First-principles data

PET-OMat (a learned potential that was trained on PBE), at its own relaxed structure and not DFT's gives C14 YOs2 a formation energy of -0.3 eV per atom. Experiment gives it a formation enthalpy of -74.4 kJ/mol (powder, direct synthesis calorimetry at 1473 K). DFT (PBEsol) gives monoclinic strontium triarsenide (space group #12) a formation energy of -0.6 eV per atom. B3LYP gives orthorhombic LaRh (space group #63) a formation energy of -1.1 eV per atom. Experimentally, LaRh (Cmcm) has a formation enthalpy of -113 kJ/mol (298 K, high temperature calorimetry). r²SCAN+U gives monoclinic CaLaMnNbO6 (space group #7) a formation energy of -3.2 eV per atom. DFT (r2SCAN) gives tetragonal Ba3Mg4 (space group #139) a formation energy of 0.0 eV per atom. DFT (r2SCAN) predicts that orthorhombic LaCoNi (space group #74) has a formation energy of -0.1 eV per atom. DFT (r2SCAN) gives rhombohedral Al7P2As4Sb (space group #160) a formation energy of -0.6 eV per atom. HSEsol gives tetragonal zinc bromide (space group #142) a formation energy of -1.0 eV per atom. Experimentally, ZnBr2 (I41/acd) has a formation enthalpy of -328.7 kJ/mol (298 K).